1. ordered Cd0.5Hg0.5S (P3m1): PET-MAD-S 1.6 (machine-learned potential) (remark: without LO-TO splitting) top zone-centre optical mode 289 1/cm
2. rubidium difluoroiodate (P21): r2SCAN+rVV10 formation energy from the elements -1.59 eV/atom [experimental value: RbIO2F2 (Pca21): formation enthalpy = -875.3 kJ/mol (298 K, solution calorimetry)]
3. ZnPd2P (Pmn21): r2SCAN meta-GGA calculated density 8.65 g/cc, energy above the lowest-energy combination of other phases 128 meV atom⁻¹, cohesive energy per atom 3.69 eV/atom, D(E_F) 0.30 per eV per atom
4. Hf2NbC2N (P3m1): r2SCAN meta-GGA bulk elastic modulus 270 GPa
5. Bi2AgK5 (R-3m): HSE06 hybrid DFT calculated E_gap 0.78 eV
6. HfTiCN (P4/mmm), zirconium-for-hafnium substitution, 25% Zr-doped, at a (001) biaxial strain of +0.5% (ordered structure's axes): DFT (PBEsol) density of states within about 0.4 eV of the Fermi energy 0.288 states/eV per atom
7. PdBrF (Pmmn): HSE06 hybrid DFT calculated direct band gap 2.03 eV
8. cubic gallium phosphide, biaxially strained by +1% in the (001) plane: r2SCAN meta-GGA calculated E_gap 1.69 eV [experimental value: unstrained GaP (zincblende, F-43m): band gap = 2.25 eV (300 K)]
9. BeMgBaF6 (F-43m): r2SCAN meta-GGA calculated density 4.24 g/cc, energy above the lowest-energy combination of other phases 214 meV atom⁻¹, cohesive energy per atom 5.12 eV/atom
10. CsCl-type ruthenium aluminide: DFT (PBE) bulk elastic modulus 204 GPa [experimental value: bulk modulus = 208 GPa]
11. TiWO4 (C2/m), biaxially strained by -0.5% in the (001) plane: MACE-MPA-0 (machine-learned potential) energy relative to the unstrained structure 0.538 meV atom⁻¹, avg. in-plane stress (+ = tension) -1.316 GPa
12. NiZr2As2 (P63/mmc): r2SCAN meta-GGA calculated density 7.41 g/cc, energy above the lowest-energy combination of other phases -32 meV atom⁻¹, cohesive energy per atom 5.50 eV/atom, D(E_F) 0.16 per eV per atom
13. PdReLaH9 (P-6m2): DFT (PBEsol) net spin moment 0.00 μB/atom
14. GaFeCu2Te4 (I-4): r2SCAN+rVV10 calculated density 5.98 g/cc, energy above the lowest-energy combination of other phases 55 meV atom⁻¹, cohesive energy per atom 3.45 eV/atom
15. FeCeSi (P4/nmm), spin-paired calculation: r2SCAN meta-GGA calculated density 6.84 g/cc, cohesive energy per atom 4.88 eV/atom, D(E_F) 1.138 per eV per atom
16. Ba5GeO3 (Cmcm): r2SCAN meta-GGA net spin moment 0.00 μB/atom
17. MgCdSSe (P3m1): PET-OMAD-S (machine-learned potential) isotropic shear modulus μ (Hill approximation) 14.23 GPa, Young's modulus (Voigt–Reuss–Hill average) 39.20 GPa, C11 73.67 GPa, C12 47.00 GPa, C13 38.96 GPa, C33 80.67 GPa
18. TiHf2C3 (P-3m1): PET-OMAD-S (machine-learned potential) bulk elastic modulus 230 GPa
19. WO2Br2 (Cc): optB86b-vdW calculated density 5.55 g/cc
20. monoclinic rubidium molybdate: r2SCAN meta-GGA calculated density 3.88 g/cc, energy above the lowest-energy combination of other phases -152 meV atom⁻¹, cohesive energy per atom 4.92 eV/atom [experimental value: density = 3.877 g/cm³ (I, monoclinic, X-ray powder diffraction)]
21. InCd (Fd-3m): PET-OMat-S (machine-learned potential) formation energy from the elements 0.03 eV/atom
22. Pb2SrTeO6 (Fm-3m): DFT (PBE) lowest Γ-point phonon frequency excluding acoustic modes (imaginary reported as negative) -188.9 1/cm
23. Li2GeSi (P4/mmm): linear response in PBEsol λ_ep 0.61
24. YC6 (Pm-3m): DFT (PBEsol) formation energy from the elements 2.01 eV/atom
25. Al2InBN4 (P-42m), +2% strain applied along the [001] axis: GLLB-SC hole effective mass (harmonic mean over directions) 0.617 m_e
26. Si4GeC3 (P-43m): PET-OMAD-S (machine-learned potential) speed of sound (longitudinal, polycrystalline) 9.073 km/s, transverse acoustic velocity v_T in polycrystalline form 5.378 km/s, Θ_D (elastic) 761.1 K
27. rhombohedral bismuth ferrite (R3c), double counting: following, kelvin: 600: PBEsol+DMFT at 600 K percentage of magnetic-ion-derived states at the poorer edge of the DMFT gap E_g, reported as 0 if E_g is zero or set by a wide band 19 %
28. SnAgAuPd2 (P3m1): DFT (PBEsol) density of states within about 0.2 eV of the Fermi energy 0.415 states/eV per atom, isotropic shear modulus μ (Hill approximation) 23.46 GPa, Young's modulus (Voigt–Reuss–Hill average) 66.30 GPa, C11 162.5 GPa, C12 121.6 GPa, C13 91.08 GPa
29. LiZnN (F-43m), +1.5% biaxial strain in the (111) plane: PBE0@PBE calculated direct gap E_g,dir 2.367 eV [experimental value: unstrained LiZnN (F-43m): band gap = 1.91 eV (at an unstated temperature)]
30. PdCoLiF6 (R3): DFT (PBE) site magnetic moment (max.) 2.70 Bohr magnetons, saturation magnetization 0.21 T
31. SnZnO2 (P4mm): vdW-DF-cx calculated direct gap E_g,dir 1.710 eV
32. RhCaSi2 (Cmcm): r2SCAN meta-GGA net spin moment 0.00 μB/atom